Computed values

hexagonal MnPtGa (P63/mmc) by revPBE -> volume 15.5 Å³ per atom [experimental value: volume 15.08 Å³/atom (diffraction)]